r2SCAN+U gives RuNiLiNa3O6 (C2) a volume of 10 Å³/atom.
r2SCAN meta-GGA gives AlHO (Cmmm) a volume of 9 Å³/atom.
r2SCAN meta-GGA gives PbCs2Ge (I-4c2) a volume of 44 Å³/atom.
HSE06 hybrid DFT predicts that Ba2LaRuO6 (R-3) (+2% uniaxial strain along [11-20]) (remark: not the ground state) has a volume of 16 Å³/atom. Experimentally, unstrained Ba2LaRuO6 (P-1) has a volume of 15.59 Å³/atom (diffraction).
r2SCAN+rVV10 gives ZnTe2 (Pa-3) a volume of 27 Å³/atom.
r2SCAN meta-GGA predicts that FeSi3 (P21/m) has a volume of 14 Å³/atom.
DFT-LDA predicts that Co3AlY2 (R-3m) has a volume of 15 Å³/atom.
r2SCAN+D3(BJ)-ATM predicts that Sr2GaP2O8F2 (P21/c) (+0.75% biaxial strain in the (001) plane) has a volume of 13 Å³/atom.
HSE06+D3 predicts that C16H28N2O2Zn (C2) has a volume of 9 Å³/atom. In the lab, it shows a volume of 8.84 Å³/atom (110 K, diffraction).
r2SCAN meta-GGA gives PdIrHfSc (F-43m) a volume of 17 Å³/atom.
HSE06 hybrid DFT gives In2Se (Cmcm) a volume of 27 Å³/atom.
r2SCAN+rVV10 predicts that Sn2Zr3S5Se5 (P3m1) has a volume of 24 Å³/atom.
r2SCAN meta-GGA gives ScNbFe2 (Fm-3m) a volume of 15 Å³/atom.
r2SCAN+rVV10 gives Rb3Nd2DySe6 (C2/m) a volume of 31 Å³/atom.
LDA+U predicts that C10H10FeN4O10 (P-1) (under 3 GPa pressure) has a volume of 8 Å³/atom. Experimentally, C10H10FeN4O10 (P-1) at ambient pressure has a volume of 10.39 Å³/atom (298 K, diffraction).
r2SCAN meta-GGA predicts that FeCo4Al (C2/m) has a volume of 11 Å³/atom.
r2SCAN meta-GGA predicts that Zr2Lu2CsN5 (R-3m) has a volume of 15 Å³/atom.
r2SCAN+rVV10 predicts that GaSe2 (Pm) has a volume of 25 Å³/atom.
r2SCAN+U predicts that MoCrSiO6 (P42nm) has a volume of 10 Å³/atom.
MACE-MPA-0 (machine-learned potential) gives GaNiPtIr (P4/nmm) a volume of 14 Å³/atom.
r2SCAN meta-GGA gives MnNa3As2 (Ibam) a volume of 24 Å³/atom.
SCAN+rVV10 predicts that AuSH (P-1) has a volume of 19 Å³/atom.
r2SCAN+rVV10 predicts that C7H13NO2S2 (P21) has a volume of 9 Å³/atom.
r2SCAN meta-GGA predicts that Cd4SSe2Te (R3m) (under biaxial strain of -1% in the (10-10) plane) has a volume of 29 Å³/atom.